First-principles data

Calculations on sodium lutetium tungstate (NaLuW2O8) [#15] with DFT-HSE06 yield a calculated minimum vertical gap between the valence and conduction bands of 6.20 eV and a D_calc of 5.24 g/cm³.

With DFT-r2SCAN, we obtain for scheelite-type barium molybdate a calculated minimum vertical gap between the valence and conduction bands of 4.50 eV. When it is measured, the optical gap is 4.3 eV (scheelite, powder, solid-state synthesis at 900 C, crystallite size 154 nm, UV-Vis absorption).

Calculations on GeBi2Ga2Te7 [#164] with rev-vdW-DF2 yield an average volume per atom of 30.1 Å3/atom.

With DFT-r2SCAN, we obtain for Ca5Si2N6 [C2/m] a r2SCAN high-frequency relative permittivity of 4.74.

With DFT-PBEsol, we obtain for zinc-blende cadmium sulfide ((001)-plane biaxial strain: +2.4%, cell clamped out of plane) an average electron effective mass of 0.10 m₀. When unstrained CdS (hexagonal, P63mc) is measured, the electron mass is 0.21 m_e.

Calculations on NbIr3 [#221] with DFT-PBEsol yield a DOS within ~0.4 eV of EF of 0.422 states/eV per atom, a G_VRH of 227.8 GPa, a VRH Young's modulus of 561.3 GPa, a second-order elastic constant C11 of 580.8 GPa, a second-order elastic constant C12 of 233.3 GPa and a second-order elastic constant C44 of 273.1 GPa.

Calculations on lead bismuth oxyiodide (PbBiO2I) [#12] with DFT-r2SCAN yield a D_calc of 8.36 g/cm³, a formation energy with respect to competing phases of -44 meV/atom and a cohesive energy (E_coh) of 3.63 eV/atom.

Calculations on vacancy-ordered double perovskite Cs2SnBr6 [Fm-3m] with vdW-DF3-opt2 yield a formation energy of -1.29 eV/atom.

With DFT-r2SCAN, we obtain for NaSr2LaTe4 [#10] a total magnetic moment per atom of 0.00 Bohr magnetons per atom.

With r2SCAN+rVV10, we obtain for chalcostibite CuSbS2 [Pnma] a highest hole effective mass in any crystal direction of 3.35 m₀, an energy separation to the next band at the valence band maximum of 0.13 eV, a minimum CB to CB+1 separation ΔE_min around the CBM of 0.00 eV, a minimum splitting between the top two valence bands near the VBM of 0.00 eV and a mean valence-band hole mass parallel to the layers of 2.02 m₀.

With HSE06@PBE, we obtain for KY2AgO4 [#12] (under biaxial strain of -0.8% in the (010) plane) a calculated band gap of 3.68 eV.

Calculations on Li2NiFe2O5 [#12] with r2SCAN+U yield a D_calc of 4.82 g/cm³ and a formation energy with respect to competing phases of 17 meV/atom.

Calculations on barium hexafluoroplumbate (BaPbF6) [#166] with r2SCAN+rVV10 yield an average volume per atom of 15.5 Å3/atom. Measurements on BaPbF6 (R-3m) find a volume of 15.08 Å³/atom (diffraction).

With r2SCAN+rVV10, we obtain for Ra2SrBr6 [P-62m] a D_calc of 5.64 g/cm³, a formation energy with respect to competing phases of -4 meV/atom and a cohesive energy (E_coh) of 4.06 eV/atom.

With DFT-r2SCAN, we obtain for Ba5O4(O2) [#8] a calculated minimum vertical gap between the valence and conduction bands of 2.61 eV.

With DFT-PBEsol, we obtain for CdZnO2 [#115] a second-order elastic constant C44 of 35.87 GPa, a ν_VRH of 0.406, a longitudinal acoustic velocity (polycrystalline average) of 4.992 km/s, a transverse sound velocity vt of the polycrystalline aggregate of 1.986 km/s and a Debye temperature derived from elastic moduli of 278.7 K.

With GW (G0W0@r2SCAN), we obtain for Si2O3S [#46] (start: r²SCAN) a calculated band gap of 7.83 eV.

With r2SCAN+rVV10, we obtain for lithium tetrachloroaluminate (LiAlCl4) [#82] a D_calc of 1.95 g/cm³ and a cohesive energy (E_coh) of 3.72 eV/atom.

With DFT-PBE, we obtain for cubic barium stannate (under 20 GPa pressure) (remark: without LO-TO splitting) a highest Γ-point phonon frequency of 733 cm-1. In the lab, BaSnO3 (cubic perovskite, Pm-3m) shows a highest zone-centre phonon of 723 cm⁻¹ (single crystal, LO3 mode, flux-grown, far-IR spectroscopy).

With DFT-HSE06, we obtain for ReBeP [#107] a calculated band gap of 0.00 eV.

With rev-vdW-DF2, we obtain for silicon disulfide (SiS2) [#205] a formation energy of -0.24 eV/atom. Experimentally, SiS2 (Ibam) has a formation enthalpy of -250 kJ/mol (298 K, thermochemical tables).

Calculations on RbLi2YF6 [#51] with DFT-r2SCAN yield a shear modulus of 25 GPa and a tensile modulus of 63 GPa.

Calculations on Co8NbS8 [#225] with DFT-PBEsol yield a D_calc of 5.64 g/cm³ and a density of states at the Fermi energy of 1.06 per eV per atom.

With GW (G0W0@LDA), we obtain for zinc-blende tin carbide [#216] a calculated band gap of 1.38 eV.